Simulation summary

Task: estimate the r²SCAN+rVV10 result for C12H8Br2O4S2 in C2/c.
Answer: volume 12 Å³/atom

Task: estimate the HSE06 result for In2IrSr in Cmcm.
Answer: volume 24 Å³/atom

Task: estimate the r2SCAN result for TiTaMo2 in Fm-3m.
Answer: volume 16 Å³/atom

Task: estimate the r2SCAN result for Sc2La2Si2N in I4/mmm.
Answer: volume 22 Å³/atom

Q: What does r2SCAN give for Zn3CdS3Te in P3m1?
A: The volume is 23 Å³/atom.

Task: estimate the PBEsol result for U2Cs2O6BrCl in Pm.
Answer: volume 23 Å³/atom

Q: What does PBEsol give for Au2MgZnAs2 in P-4m2?
A: The volume is 20 Å³/atom.

Q: What does r2SCAN give for Zn2Pd2ScLa in P-3m1?
A: The volume is 20 Å³/atom.

Q: What does MACE-MPA-0 (machine-learned potential) give for NbCo4Al3 in I4/mmm?
A: The volume is 12 Å³/atom.

Q: What does r2SCAN give for ThTl2F6 in P-62m?
A: The volume is 17 Å³/atom.

Task: estimate the r²SCAN+rVV10 result for GaAuCd2Se4 in Cm.
Answer: volume 25 Å³/atom

Q: What does r²SCAN+rVV10 give for GaNi2Ge in P2_1?
A: The volume is 12 Å³/atom.

As measured, RuBiBa2O6 (Cmcm) has a volume of 15.85 Å³/atom (293 K, diffraction).
Task: estimate the r2SCAN result for RuBiBa2O6 in P6_3/mmc.
Answer: volume 16 Å³/atom

Task: estimate the r2SCAN result for double perovskite IrCoLa2O6.
Answer: volume 12 Å³/atom

Q: What does r2SCAN give for Cu5Pd6Sc in Cmmm?
A: The volume is 14 Å³/atom.

Task: estimate the r2SCAN result for ScCuAgF6 in C2/c.
Answer: volume 14 Å³/atom

Q: What does PET-MAD-S 1.6 (machine-learned potential) give for MgSr2B2S6 in C2/m?
A: The volume is 21 Å³/atom.

In the lab, EuCrGeO5 (Pbam) shows a volume of 11.27 Å³/atom (diffraction).
Task: estimate the r²SCAN+U result for EuCrGeO5 in Pbam.
Answer: volume 11 Å³/atom

Q: What does r²SCAN+D3(BJ) give for CBr4N2S3 in Pna2_1?
A: The volume is 24 Å³/atom.

Task: estimate the LDA result for HfPtNi2 in P4/mmm.
Answer: volume 13 Å³/atom

Task: estimate the r²SCAN+rVV10 result for ThCeCs2Se4 in P2/m.
Answer: volume 34 Å³/atom

Task: estimate the PET-OMat-S (machine-learned potential) result for FeRu7 in Fm-3m.
Answer: volume 14 Å³/atom

Task: estimate the r2SCAN result for Zn3BeO4 in I-42m (at 7.5 GPa).
Answer: volume 10 Å³/atom

Task: estimate the r2SCAN result for La3Pt2Si4 in C2/m.
Answer: volume 22 Å³/atom

Task: estimate the r2SCAN result for Ga3Ca2 in Cmcm.
Answer: volume 26 Å³/atom

Q: What does r²SCAN+rVV10 give for ErYO6Se in C2/c?
A: The volume is 12 Å³/atom.

In experiments on unstrained Li2O (Fm-3m), the volume is 8.19 Å³/atom (diffraction).
Task: estimate the vdW-DF2 result for Li2O in Pnma (+1.2% biaxial strain in the (001) plane).
Answer: volume 8 Å³/atom

Task: estimate the r²SCAN+U result for MoKCsF6 in P-31c.
Answer: volume 23 Å³/atom

Q: What does HSE06 give for Ti2Ru7 in Fmmm (+0.5% uniaxial strain along [001])?
A: The volume is 14 Å³/atom.

Q: What does PBEsol give for Ti3RuCN in Amm2?
A: The volume is 12 Å³/atom.

Q: What does HSE06+D3 give for ZnHgSeS in R3m?
A: The volume is 23 Å³/atom.

In the lab, Fe4Ba5S11 (Pmn21) shows a volume of 25.83 Å³/atom (diffraction).
Q: What does r²SCAN+rVV10 give for Fe4Ba5S11 in Pmn2_1?
A: The volume is 26 Å³/atom.